First-principles data

calcium metaniobate(012) in P2₁/c by r²SCAN -> specific surface energy 0.84 J/m^2
RbGaI₂ in R3̄m by r2SCAN+rVV10 -> hole effective mass in the ab plane 2.2 m_e, c-axis hole effective mass 19 m_e
V₅Al in C2/m, same cell size and shape as Cr₅Al by r²SCAN -> average nearest-neighbor distance 2.447 Å, mean distance d_avg of the 14 nearest atoms from the V site 2.644 Å
CoTaS₄ in Pmn2₁ by HSE -> calculated electronic band gap of a single layer 0.62 eV
cesium tetrachlorocuprate(II) in Pnma by r²SCAN -> lattice constant a 9.820 Å, b-axis length 7.623 Å, length of lattice vector c 12.352 Å; vs expt.: a = 9.719, b = 7.658, c = 12.358 Å (diffraction, on the paper's own axes)
Sc3Pt2Ga in P4/mmm by r²SCAN -> g(EF) 0.46 per eV per atom
CsSmCdTe₃ in Cmcm, 300 K by r2SCAN+rVV10 -> cubic force at classical thermal amplitudes (% of harmonic) 22, four-phonon percentage of the total scattering rate of heat-carrying phonons 14, percentage of κ_lat carried by phonon coherences 8
Ag2SiS3 in Cc, electrons by r2SCAN + spin-orbit coupling -> Seebeck coefficient (1e+18 cm⁻³ doping, 900 K) -456 uV/K, Seebeck coefficient (1e+19 cm⁻³ doping, 900 K) -262 uV/K, Seebeck coefficient (1e+20 cm⁻³ doping, 900 K) -103 uV/K
CaAl2Si2-type BaMg₂As₂ by GGA-PBEsol -> lowest optical phonon frequency at Γ (imaginary shown as negative) 91.49 1/cm, lattice thermal conductivity at 300 K, averaged over x, y and z 6.113 W/mK, lattice thermal conductivity κ⊥ (normal to c) at 300 K 6.444 W/mK, phonon thermal conductivity along the c-axis at 300 K 5.451 W/mK, isotopically pure lattice thermal conductivity κ_pure at 300 K, averaged over x, y and z 6.190 W/mK
ordered CuGaSe₀.₅S₁.₅ in C2, missing gallium atom (v_Ga), at the allowed chemical potentials that minimize its formation energy by r2SCAN with HSE06 band edges (remark: further charges may be stable) -> ΔEf(q = +1) with the Fermi energy at the VBM 3.15 eV, ΔEf(q = 0) with the Fermi energy at the VBM 3.09 eV, ΔEf(q = -1) with the Fermi energy at the VBM 3.34 eV, ΔEf(q = -2) with the Fermi energy at the VBM 3.79 eV, ΔEf(q = -3) with the Fermi energy at the VBM 4.65 eV
iron disilicide in Cmce, germanium substituting for silicon (Ge_Si), 16g site at (0.13, 0.23, 0.45), under growth conditions most favorable to the defect by r2SCAN with HSE06 band edges (remark: further charges may be stable) -> ΔEf(q = 0) with the Fermi energy at the VBM 0.56 eV
GaAl4P5 in Imm2, electrons by HSE06 + spin-orbit coupling -> Seebeck coefficient (1e+18 cm⁻³ doping, 600 K) -553 uV/K, Seebeck coefficient (1e+19 cm⁻³ doping, 600 K) -356 uV/K, Seebeck coefficient (1e+20 cm⁻³ doping, 600 K) -172 uV/K, Seebeck coefficient (1e+21 cm⁻³ doping, 600 K) -59 uV/K
W₂Sb₂O₉ in Pbcn by r2SCANh (remark: without LO-TO splitting) -> highest phonon wavenumber at q = 0 (without LO–TO splitting) 1050 1/cm
FeCoIrAl in F4̄3m by r²SCAN -> absolute value of the spin moment μS at the Fe site (SOC included) 3.21 μB, absolute value of the spin moment μS at the Co site (SOC included) 1.63 μB, absolute value of the spin moment μS at the Ir site (SOC included) 0.43 μB, total spin magnetic moment with spin-orbit coupling 4.99 μB per formula unit
quartz (silicon dioxide) in P3₂21, carbon substituting for silicon adjacent to the potassium interstitial (C_Si–Kᵢ) by PBE0 (remark: the host may rearrange around C_Si–K_i(-1); the host may rearrange around K_i(-1)) -> Eb (C_Si⁰ + Kᵢ¹⁻ ⇌ (C_Si–Kᵢ)¹⁻, isolated defects minus complex) 2.20 eV
YSc₄O in Cmcm by r²SCAN -> intrinsic resistivity at 300 K 110.0 micro-ohm cm
MnSeTe in P3m1 by rVV10 -> calculated energy gap 0.00 eV
KNa₄CuO₂Se in P4/mmm, -1.5% [001] uniaxial strain by MACE-MPA-0+D3(BJ) (machine-learned potential) -> mean atomic volume 20.5 Å³ per atom
Mg₈Rh₄B in Fd3̄m by r²SCAN -> mean CLTE (100 K) 6.1 10⁻⁶/K, mean CLTE (200 K) 9.8 10⁻⁶/K, mean CLTE (300 K) 11.0 10⁻⁶/K, mean CLTE (400 K) 11.6 10⁻⁶/K, mean CLTE (500 K) 11.9 10⁻⁶/K, mean CLTE (700 K) 12.1 10⁻⁶/K
Lu₃(SeO₃)₄F in P6₃ by r²SCAN -> stiffness coefficient c11 84.5 GPa, stiffness coefficient c12 41.1 GPa, stiffness coefficient c13 25.1 GPa, stiffness coefficient c33 116 GPa, stiffness coefficient c44 29.9 GPa
IGZO in P2/m, tungsten substituting for indium adjacent to a missing gallium atom (W_In–v_Ga), ordered alloy phase by HSE (remark: W_In–v_Ga(0) can rearrange into a lower defect; W_In–v_Ga can rearrange into a lower defect; the host may rearrange around v_Ga(0); v_Ga can rearrange into a lower defect) -> Eb (neutral pair from neutral constituents, isolated defects minus complex) 5.78 eV
Pb₃O₂(TeO₃) in Cmc2₁ by r2SCAN+rVV10 -> electron effective mass along c 0.89 m_e, electron effective mass along the b axis 1.1 m_e, electron effective mass along [100] 2.1 m_e
monoclinic hafnium dioxide, oxygen vacancy hopping, q = +2 by HSE (remark: not checked against measurements) -> barrier height for a single migration step of 2.57 Å (second-shortest distance) 0.91 eV
SmO(OH) in P2₁/m by r²SCAN -> m*_DOS (electrons) 0.48 m_e, electron effective density of states (Nc) at 300 K 8.4e+18 cm^-3, energy offset of the second conduction band from the first 0.50 eV, hole effective mass 2.0 m_e, mh* (DOS) 2.2 m_e, valence band effective density of states Nv at 300 K 8.4e+19 cm^-3
LaAgMgTe3 in P21/m by r2SCAN+rVV10 shifted to the HSE06 gap -> nb(589 nm) 3.65, index of refraction at 589 nm for light polarized 6° from the c-axis 3.71, refractive index nearly perpendicular to (100) at a wavelength of 589 nm 3.81
VNbO₄(100) in P4̄2₁m, 4.7 Å thick film by vdW-DF -> highest spin moment of any atom 1.774 μB
AgBGeO₄ in I4̄ by GGA-PBEsol -> bulk modulus 102 GPa
NaAgPuS₃ in P2₁/m by r2SCAN shifted to the HSE06 gap -> calculated blueshift of the absorption onset from the bandgap 0.12 eV, direct optical absorption onset E_onset at 10 μm⁻¹ 1.41 eV, α_direct at λ = 589 nm 12 per μm, theoretical maximum power conversion efficiency of a 0.5 μm thick solar cell from direct absorption 28.9 %
ZrP₅ in P2₁/m by r²SCAN -> mean Bader charge on zirconium atoms 1.79 e, mean Bader charge on phosphorus atoms -0.36 e
Y₅Ir₄In in P4/mmm by r²SCAN -> n(Y 4d) per atom summed over filled states 2.1, centroid of the occupied Y 4d PDOS (EF = 0) -2.79 eV, n(Ir 5d) per atom summed over filled states 8.1, centroid of the occupied Ir 5d PDOS (EF = 0) -2.66 eV, n(In 5s) per atom summed over filled states 1.2, centroid of the occupied In 5s PDOS (EF = 0) -5.49 eV
ScZrW₄ in F4̄3m, (111) biaxial strain, ε = -2.25% by vdW-DF3-opt2 -> N(E) within ~0.2 eV of EF 0.667 states/eV per atom, strain energy per atom 21.14 meV per atom, average in-plane stress (σxx + σyy)/2 (tensile > 0) -8.432 GPa
ordered LaCoSi₁.₅Ge₁.₅ in Pmn2₁, superlattice period 2 + 2 by PET-OMat-S (machine-learned potential) -> bulk modulus 101 GPa